DFT results

When tetragonal Mo3GeSi2 [P4/mmm, no. 123] is calculated with PBEsol+DMFT, the computed band gap is 0.00 eV.
We ran HSE06 hybrid DFT on tetragonal La2AuCu [P4/mmm, no. 123] and found that its computed band gap is 0.00 eV.
When orthorhombic CoNiGe2(010) [Pmn2_1, no. 31] (slab thickness = 5.3 Å) is calculated with AM05, the computed band gap is 0.00 eV.
We ran HSE06 hybrid DFT on stannite Cu2CdGeSe4 ((100) biaxial strain, ε = -4.5%) and found that its computed band gap is 0.85 eV. Measurements on unstrained Cu2CdGeSe4 (I-42m) find a band gap of 1.29 eV (300 K).
We ran HSE06 hybrid DFT on orthorhombic RbKCl2F2 [Cmcm, no. 63] and found that its computed band gap is 4.43 eV.
We ran DD-r2SCANH+SOC on tetragonal BeZn3Te4 [I-42m, no. 121] and found that its computed band gap is 2.71 eV.
When cubic Cs2LiCr(CN)6 [Fm-3m, no. 225] is calculated with r2SCAN meta-GGA, the computed band gap is 2.77 eV.
We ran r2SCAN meta-GGA on cubic ScNi4Ir [F-43m, no. 216] and found that its computed band gap is 0.00 eV.
When InYAl2N4 [P3m1] (-1.5% biaxial strain in the (0001) plane) is calculated with evGW@r2SCAN, the computed band gap is 2.64 eV.
We ran HSE06 hybrid DFT on orthorhombic Ba5Ru2O10 [C222_1, no. 20] and found that its computed band gap is 2.58 eV.
We ran GW (G₀W₀@r2SCAN) on monoclinic Cs4TiF10 [C2, no. 5] and found that its computed band gap is 6.03 eV.
We ran MGGAC on tetragonal Ti3MnFe2 [P4/mmm, no. 123] (pressurized to 2 GPa) and found that its computed band gap is 0.00 eV.
When monoclinic AgNCO [P2_1/m, no. 11] ((001) plane strained biaxially by +2%, remaining dimensions unchanged) is calculated with HISS, the computed band gap is 5.13 eV.
When trigonal Mg5Te4S [P3m1, no. 156] is calculated with HSE06 hybrid DFT, the computed band gap is 2.46 eV.
When tetragonal SrCaTi2O6 [P4/mmm, no. 123] (superlattice, 2/2 stacking) is calculated with HSE06 hybrid DFT, the computed band gap is 3.34 eV.
We ran HSE06 hybrid DFT on monoclinic Tl3NpSn2Se6 [C2/m, no. 12] and found that its computed band gap is 0.00 eV.
We ran AM05 on tetragonal Al2PAs [P-4m2, no. 115] (uniaxially strained by -1.2% along [001]) and found that its computed band gap is 1.19 eV.
We ran r2SCAN meta-GGA on cubic AlCr2Se4 [Fd-3m, no. 227] and found that its computed band gap is 0.00 eV.
We ran rev-vdW-DF2 on trigonal Nb2Ti3S2Se8 [P3m1, no. 156] (in the unit cell of Nb2Sn3S2Se8) and found that its computed band gap is 0.00 eV.
We ran DD-RSH-CAM with spin-orbit coupling on CuPt-ordered Ga2AsP [R3m] and found that its computed band gap is 1.82 eV. In experiments on Ga2AsP (alloy, F-43m), the band gap is 2.0 eV (300 K).
We ran HSE06 hybrid DFT on Se2S [C2] and found that its computed band gap is 2.06 eV.
We ran r2SCAN meta-GGA on monoclinic Pr2Ta2O7Cl2 [C2/m, no. 12] (remark: 4f levels left out) and found that its computed band gap is 3.64 eV.
We ran HSE06 hybrid DFT on tetragonal ZnHfN2 [I4_1/amd, no. 141] and found that its computed band gap is 2.14 eV.
When AlBP2 [P-4m2] (-1% uniaxial strain along [110]) is calculated with r2SCAN meta-GGA, the computed band gap is 0.82 eV.
We ran HISS on AgPbSeF [P4/nmm] (-1% biaxial strain in the (001) plane) and found that its computed band gap is 2.27 eV.
We ran WC on rhombohedral Pd2CuSn4 [R-3m, no. 166] and found that its computed band gap is 0.00 eV.
When trigonal Al2PSb [P3m1, no. 156] ((0001) biaxial strain, ε = +2%) is calculated with SCAN0, the computed band gap is 1.70 eV.
We ran HSE12 on tetragonal Cs2SrCdBi2 [P-4m2, no. 115] and found that its computed band gap is 0.81 eV.
When rhombohedral Y5N(11-20) [R-3m, no. 166] (slab thickness = 5.2 Å) is calculated with HSE06 hybrid DFT, the computed band gap is 0.00 eV.
We ran HSE06 hybrid DFT on rhombohedral Fe3Cu4 [R3, no. 146] and found that its computed band gap is 0.00 eV.
When orthorhombic MgAuGa2 [Cmcm, no. 63] is calculated with r2SCAN meta-GGA, the computed band gap is 0.00 eV.
When Hf2MnCo3 [R-3m] (-1.5% biaxial strain in the (0001) plane, other dimensions held) is calculated with DFT (PBEsol), the computed band gap is 0.00 eV.